Simulation summary

SbNbO4 (Cmc21), +0.8% biaxial strain in the (001) plane by HSEsol → calculated Eg 3.24 eV; vs observed: unstrained SbNbO4 (Pna21): band gap = 3.1 eV (powder)
MgZn2In2O6 (R3m), biaxially strained by +1% in the (11-20) plane by HSE → calculated Eg 2.62 eV
C5Si3 (Amm2) by HSE (remark: doubtful) → calculated Eg 0.51 eV
Ca2In3Sn (Cm) by HSE → calculated Eg 0.00 eV
FeIr8 (I4/mmm), biaxially strained by +3% in the (001) plane by PBEsol+DMFT → calculated Eg 0.00 eV
WO3 (P4/nmm), +1.5% shear strain between [001] and [100] by AM05 → calculated Eg 0.40 eV; vs observed: unstrained WO3 (phase not stated): band gap = 2.8 eV (orthorhombic)
KEuGeS4 (P21), on the r2SCAN+rVV10 structure by mBJ → calculated Eg 0.20 eV; vs observed: band gap = 1.71 eV (monoclinic)
ordered W0.5Mo0.5S2 (P-6m2) by HSE → calculated Eg 1.35 eV; vs observed: W0.5Mo0.5S2 (alloy, P63/mmc): band gap = 1.4 eV (photoluminescence at ambient conditions)